First-principles data

With r2SCAN+rVV10 with HSE06 band edges, we obtain for I4/mmm SrO2(001) with a Fm-3m ZrO2(110) overlayer a hole barrier from ZrO2 into SrO2 of -0.89 eV and an electron barrier from SrO2 into ZrO2 of -0.60 eV.

With r2SCAN+rVV10, we obtain for a self-trapped hole in La3SbS6 (Cmc21) a trapping energy E_trap of 0.36 eV, a height of the level above the top of the valence band of 0.92 eV and a strain energy of the distorted lattice of 0.56 eV.

With r2SCAN, we obtain for hexagonal CeRh3B2 (P6/mmm) an interband ε2 at 3 eV of 17 and an interband ε2 at 5 eV of 8.7.

Calculations on trigonal CsGeO6Cl (P312) with vdW-DF3-opt2 yield a V/N of 15 Å3/atom.

With GFN1-xTB (tight binding), we obtain for monoclinic Mo3SSe5 (Cm) (-0.75% equibiaxial strain in (001)) a harmonic average of the effective mass of holes over crystal directions of 1.603 m0.

With r2SCAN, we obtain for the (010) surface of Cu6Zn7Al4Se16 (P1) a surface energy of 0.5 J/m².

With r2SCAN, we obtain for rhombohedral KZn2(BO3)Cl2 (R32) a V/N of 21 Å3/atom.

With r2SCAN, we obtain for the B 1s core level of rhombohedral MgB9N (R-3m) (reference: ZrB2, in space group 191) a VBM-referenced binding energy (BE) of 187.11 eV, a core-level shift of -0.79 eV, an initial-state shift of -1.59 eV and a relaxation contribution to the binding energy shift of 0.80 eV.

Calculations on RbBeScS3 (Cmcm) with r2SCAN yield a formation energy relative to the convex hull of 0.0 meV/atom, a crystal binding energy relative to isolated atoms of 4.66 eV atom⁻¹ and a calculated density of 2.91 g/cm^3.

Calculations on a random alloy of Ni2Hf0.25Ta0.75Al (Fm-3m) with r2SCAN yield a V/N of 13 Å3/atom.

With Slack's formula on r2SCAN's elastic constants, we obtain for monoclinic La2MgPdO6 (P21/c) a Slack-model lattice thermal conductivity κL at 300 K of 6.4 W/mK.

Calculations on trigonal Ba3Se2S (P-3m1) (evaluated at temperature T = 300 K) with r2SCAN+rVV10 yield a phonon thermal conductivity along the a axis of 5.5 W/mK, a lattice thermal conductivity along the b axis of 5.5 W/mK and a c-axis phonon thermal conductivity kph of 5.7 W/mK.

With r2SCAN, we obtain for Li3NbO4 (P2/c) a highest polar LO phonon frequency of 830 cm-1.

Calculations on rhombohedral Mn7F16 (R-3) with r2SCAN+U yield a calculated direct band gap of 1.18 eV.

With r2SCAN, we obtain for tetragonal CaSc4Ir5 (P4/mmm) a Fermi-level DOS projected onto Ca 3d orbitals (per eV per Ca atom) of 0.21, a Fermi-level DOS projected onto Sc 3d orbitals (per eV per Sc atom) of 0.14 and a Fermi-level DOS projected onto Ir 5d orbitals (per eV per Ir atom) of 0.19.

Calculations on ZrOS (P213) with r2SCAN yield a lattice thermal conductivity κa at 300 K from r2SCAN BTE calculations of 9.13 W/mK, a r2SCAN lattice thermal conductivity κL in the b direction at 300 K from the phonon Boltzmann equation of 9.13 W/mK, a lattice contribution to the c-axis thermal conductivity at 300 K from Boltzmann transport theory at the r2SCAN level of 9.13 W/mK, a phonon MFP at 50% of cumulative κL at 300 K from the Boltzmann transport equation with r2SCAN of 35.6 nm, a r2SCAN-BTE orientationally averaged lattice thermal conductivity at 300 K in the isotopically pure limit of 9.37 W/mK and a four-phonon contribution to the total scattering rate of heat-carrying phonons at 300 K (BTE, r2SCAN) of 2.6 %.

With PBEsol, we obtain for Bi2Ge3O9 (P63/m) (+0.5% biaxial strain in the (0001) plane) a strain energy Es of 0.136 meV/atom and a mean in-plane stress (negative in compression) of 0.511 GPa.

With PBEsol, we obtain for 2H-AgAlO2 an electron effective mass m* of 0.50 m0.

Calculations on monoclinic Cs3NdPm2Te6 (C2/m) with r2SCAN+rVV10 yield a mh* (∥ b) of 0.39 m0, a mh* along a of 0.39 m0 and an effective hole mass along the ab-plane normal of 2.5 m0.

Calculations on rhombohedral Ni2PdTiO6 (R3) with r2SCAN+U shifted to the HSE06 gap yield a refractive index at 589 nm (E ⊥ c) of 3.10 and a c-axis refractive index at 589 nm of 3.19.

Calculations on a H_{i} center in orthorhombic Cd3ZnO4 (Pmn21) with HSE06 yield a trap level Et − Ev (1+/0) of 1.29 eV and a donor ionization energy (1+/0) of 0.01 eV.

With r2SCAN, we obtain for tetragonal MnFeCo2 (P4/mmm) a magnetic moment on the manganese atom of 3.12 μB, a magnetic moment on the iron atom of 3.02 μB and a magnetic moment on the cobalt atom of 1.69 μB.

Calculations on a V_{Zr} center in half-Heusler ZrRhSb (in the growth regime where the defect forms most readily) with r2SCAN with HSE06 band edges yield a formation energy in the -1 charge state with the Fermi level at the valence band maximum of 3.10 eV, a formation energy in the -2 charge state with the Fermi level at the valence band maximum of 3.71 eV, a formation energy in the -3 charge state with the Fermi level at the valence band maximum of 4.41 eV and a formation energy in the -4 charge state with the Fermi level at the valence band maximum of 5.20 eV.

Calculations on rhombohedral YAgAl4Ge2 (R-3m) with r2SCAN yield a density of states at the Fermi energy of 0.18 per eV per atom.

Calculations on hexagonal LaRh2B (P6222) with r2SCAN yield a nearest-neighbour Rh–B distance of 2.13 Å and a nearest-neighbour La–Rh distance of 2.98 Å.

Calculations on orthorhombic HoSeF (Pnma) (evaluated at temperature T = 600 K) with r2SCAN yield a phonon frequency at which cumulative κ_lat reaches 50% of the total of 45 cm-1 and a phonon frequency at which cumulative κ_lat reaches 90% of the total of 128 cm-1.

With r2SCAN, we obtain for orthorhombic SbSI (Pnma) a magnetization M of 0.0 μB per atom.

Calculations on MnV2O4 (I41/a) with r2SCAN+U yield a V/N of 11 Å3/atom. As measured, MnV2O4 (Fd-3m) has a volume of 11.04 Å³/atom (diffraction).

With r2SCAN, we obtain for the tetragonal InPS4 (301) surface (I-4) a surface energy of 0.4 J/m².

With r2SCAN shifted to the HSE06 gap, we obtain for rhombohedral Cs2NpNb3O12 (R-3m) a long-wavelength limit of the optical refractive index n∞ of 2.14, an electronic dielectric constant of 4.58, a RI at 589 nm of 2.23, a birefringence in the long-wavelength limit of 0.053, a birefringence at a wavelength of 589 nm of 0.051 and a direct absorption edge (α = 1 μm⁻¹) of 3.44 eV.

With r2SCAN with HSE06 band edges, we obtain for B on Ge's site in zinc-blende GeSi (F-43m) (in the growth that favours it most) a formation energy in the 0 charge state with the Fermi level at the valence band maximum of 1.11 eV and a formation energy in the -1 charge state with the Fermi level at the valence band maximum of 1.14 eV.

With AMSET without the carriers' screening of phonons (r2SCAN's bands fitted to HSE06's, with spin-orbit coupling), we obtain for Cd4Te2SeS (I-42m) an AMSET-calculated electron mobility μe at 900 K of 97 cm²/Vs, an n-type PF_max at 900 K calculated with AMSET of 4.7 μW/(cm K²), a S (AMSET, ne = 10¹⁹ cm⁻³, T = 900 K) of -188 μV/K, a peak dimensionless figure of merit for electron carriers at 900 K with an assumed phonon thermal conductivity κph of 0.33, an AMSET electron mobility along the second-best axis at 900 K of 93 cm²/Vs and a polar optical phonon scattering rate of electrons in the pure crystal at 900 K of 114.1 per ps.